Values from experiment

composition	cell volume V (experimental) [Å³]
Li2CuSn (F-43m, Z = 4, powder X-ray diffraction)	247.6
Cs2KNiF6 (Fm-3m, Z = 4, powder)	712.1
CaH10C3N2Cl2O4 (P-1, Z = 2, 293 K, diffraction)	508.3
PuPd3 (Pm-3m, 4 atoms per cell, X-ray powder diffraction)	68.67